Calculated properties

According to DFT-LDA, C6H4Br2S (P21/c) has a calculated smallest direct gap of 2.693 eV. According to HSE06 hybrid DFT, tetragonal ordered MgSe0.5S0.5 (P-4m2) ([100] axis strained uniaxially by -2%) has a calculated smallest direct gap of 3.759 eV, an energy relative to the unstrained cell of 1.738 meV/atom and a uniaxial stress, positive in tension of -1.138 GPa. At the HSE06 hybrid DFT level, trigonal CsAlAsH (P3m1) (+1.6% (0001) biaxial strain) shows a calculated smallest direct gap of 2.503 eV, a hole mass (harmonic mean over directions) of 1.105 m_e, an energy relative to the unstrained cell of 3.520 meV/atom and a mean in-plane stress, positive in tension of 1.392 GPa. According to GW (G0W0@r²SCAN), monoclinic BaCaGeS4 (P21/m) ([100] axis strained uniaxially by -3%) has a calculated smallest direct gap of 4.433 eV. According to HSE06 hybrid DFT, orthorhombic ordered Ga0.8Al0.2As0.4Sb0.6 (Imm2) (-2% (100) biaxial strain) has a calculated smallest direct gap of 0.919 eV, an energy relative to the unstrained cell of 9.409 meV/atom and a mean in-plane stress, positive in tension of -2.799 GPa. According to DFT (PBEsol), InAl2Sb3 (Imm2) (+1.5% shear strain between [010] and [100]) has a calculated smallest direct gap of 0.775 eV. At the SCAN+rVV10 level, trigonal ordered BeZnS1.25Se0.75 (P3m1) shows a calculated smallest direct gap of 2.582 eV. According to r2SCAN meta-GGA, scheelite-type BaMoO4 (I41/a) (+1.5% biaxial strain in the (001) plane, other dimensions held) has a calculated smallest direct gap of 4.486 eV. In experiments on unstrained BaMoO4 (scheelite, I41/a), the optical gap is 4.5 eV (powder, ball-milled 5 h at 500 rpm, crystallite size 24 nm, UV-Vis absorption). According to LDA+SOC, tetragonal ordered In0.5Ga0.5N (P-4m2) has a calculated smallest direct gap of 0.335 eV. When In0.5Ga0.5N (alloy, wurtzite, P63mc) is measured, the band gap is 1.75 eV (film, 295 K, optical absorption). At the HSE06+D3(BJ) level, an atomically thin sheet of rhombohedral Lu2PbCl2 (R-3m) (thickness of 2 layers) shows a calculated smallest direct gap of 1.043 eV. According to TASK, monoclinic PbCd2SSe2 (Cm) has a calculated smallest direct gap of 2.993 eV. According to HSE06 hybrid DFT, rhombohedral LiSc2NbO6 (R3) (ε_biax = +4.5% in the (0001) plane, all other strains zero) has a calculated smallest direct gap of 5.397 eV, an energy relative to the unstrained cell of 48.32 meV/atom and a mean in-plane stress, positive in tension of 13.62 GPa. According to HISS, AgZn2InO4 (I-42m) has a calculated smallest direct gap of 2.054 eV. According to r2SCAN meta-GGA, tetragonal Pb4SnS4Te (I4mm) ([100] axis strained uniaxially by +1%) has a calculated smallest direct gap of 0.753 eV. At the HSE06+D3 level, monoclinic ordered BCl1.5I1.5 (Pm) (external pressure of 1.5 GPa) shows a calculated smallest direct gap of 4.011 eV. At the SCAN+rVV10 level, orthorhombic CS2 (Cmce) (external pressure of 0.5 GPa) shows a calculated smallest direct gap of 3.076 eV.